First-principles data

Task: estimate the r2SCAN+U result for SrMnHf2O6 in Cmcm.
Answer: maximum on-site magnetic moment 4.23 μ_B, μ_0M 0.00 T and FM stabilisation energy against the most favourable competing order -6.4 meV per magnetic atom

Q: What does SCAN give for Ga3Sb2As in Imm2 (remark: doubtful: so small a gap may close between the k-points)?
A: The theoretical electronic band gap is 0.06 eV.

Task: estimate the r²SCAN result for NbP3O10 in P2_1, No. 4.
Answer: mass per unit volume 2.94 g cm⁻³, E_compound − E_competing phases 25 meV/atom and energy of cohesion 5.60 eV atom⁻¹

Task: estimate the PBEsol+DMFT at 600 K with U = 6.8 eV result for TcMnBa2O6 in Fm-3m, No. 225 (u: 6.8, double counting: following, kelvin: 600).
Answer: DMFT magnetic-ion character of the band-edge states (lesser of the two edge values, 0 if there is no gap or a broad band defines it) 0.0 %

Task: estimate the r²SCAN result for L12 Al3Y.
Answer: formation energy from the elements -0.44 eV atom⁻¹
In the lab, Al3Y (P63/mmc) shows a formation enthalpy of -0.481 eV per atom (at 298 K, by high-temperature Calvet calorimetry).

Task: estimate the r²SCAN result for Mg3SeTe2 in P3m1, No. 156.
Answer: m_h* (harmonic average over directions) 0.616 m_0

Q: What does GW (G0W0@r2SCAN) give for BaYO(BO3) in P-6 (start: r²SCAN)?
A: The theoretical electronic band gap is 6.11 eV.

Q: What does HSE give for Li7Si2NO10 in Cm?
A: The theoretical minimum direct energy gap is 7.31 eV.

Task: estimate the GGA-PBEsol result for CdGa2Se4 in I-4 (on the lattice of CdGa2S4).
Answer: average nearest-neighbour interatomic distance 2.397 angstrom and mean distance d_avg of the 3 nearest atoms from the Se site 2.439 angstrom

Task: estimate the r²SCAN result for TiMnNa2S4 in P2/m, No. 10.
Answer: mass per unit volume 3.06 g cm⁻³, energy of cohesion 4.14 eV atom⁻¹ and density of states at the Fermi level 0.173 per eV per atom

Task: estimate the HSE result for Mn2TaMoO6 in R3.
Answer: theoretical minimum direct energy gap 2.97 eV and mass per unit volume 6.95 g cm⁻³

Task: estimate the r2SCAN+rVV10 result for vacancy-ordered double perovskite PtK2I6 in Fm-3m, No. 225.
Answer: average volume per atom 38.1 Å^3/atom
In experiments on PtK2I6 (P4/mnc), the volume is 37.90 Å³/atom (diffraction).

Q: What does LDA give for HfO2 in P4_2/nmc, No. 137 (+1.5% equibiaxial strain in (001))?
A: The a-axis length is 3.580 angstrom, the lattice parameter c is 5.045 angstrom, the mass per unit volume is 10.81 g cm⁻³, the average nearest-neighbour interatomic distance is 2.065 angstrom, the minimum distance from O to its nearest neighbors is 2.065 angstrom and the distance from O to its farthest first-shell neighbor is 2.574 angstrom.
When unstrained HfO2 (phase not stated) is measured, the density is 10.108 g/cm³ (X-ray diffraction).

Q: What does PET-OMAD-S (machine-learned potential) give for ZnNaSb in P4/nmm, No. 129 (-1% equibiaxial strain in (001))?
A: The total energy per atom referenced to zero strain is 1.115 meV/atom and the direction-averaged in-plane stress σ_ip (positive for tension) is -0.779 GPa.

Q: What does GGA-PBEsol give for ordered PtGe0.5Si0.5 in P4mm, No. 99?
A: The bulk modulus B_0 is 183 GPa.

Task: estimate the r2SCAN+rVV10 result for AlHfAu2 (311) in Fm-3m, No. 225.
Answer: surface energy per unit area 1.67 J/m^2

Q: What does r²SCAN give for delta′-LiAl3 in Pm-3m?
A: The slope of wavenumber versus pressure for the highest mode at the Brillouin zone centre is 7.83 cm⁻¹ per GPa, the −∂ln ω/∂ln V of the highest-frequency phonon at Γ is 1.45, the γ_min for Γ-point modes with ω > 50 cm⁻¹ is 1.45, the bulk modulus under hydrostatic pressure is 70 GPa and the frequency of the highest optical mode at q = 0 neglecting LO–TO splitting is 377 cm-1.

Task: estimate the r²SCAN result for GdAl2Si2C4 in P-3m1.
Answer: average volume per atom 11.6 Å^3/atom

Task: estimate the HSE result for ordered Ge0.75Si0.25 in P-4m2, No. 115 (+1.5% uniaxial deformation along [001]).
Answer: theoretical electronic band gap 0.86 eV

Task: estimate the r²SCAN result for CaV2O6 in C2/m.
Answer: net spin moment 0.00 μB per atom

Q: What does r²SCAN give for ScLiCl3 in Fddd, No. 70?
A: The maximum on-site magnetic moment is 0.61 μ_B, the μ_0M is 0.00 T and the FM stabilisation energy against the most favourable competing order is -4 meV per magnetic atom.

Q: What does DD-r2SCANH with spin-orbit coupling give for BaAsS3 in P2_1/c, No. 14?
A: The theoretical electronic band gap is 3.90 eV.

Task: estimate the GGA-PBEsol result for Zn2CaAs2 in P-3m1, No. 164 (under 6 GPa).
Answer: m_h* (harmonic average over directions) 0.155 m_0

Task: estimate the GGA-PBEsol result for delta-AuSn in P63/mmc (+1% biaxial strain in the (11-20) plane).
Answer: ρ(300 K) 11.0 micro-ohm cm
When unstrained AuSn (nickel arsenide structure, P63/mmc) is measured, the resistivity is 10 μΩ cm (298 K, approximate).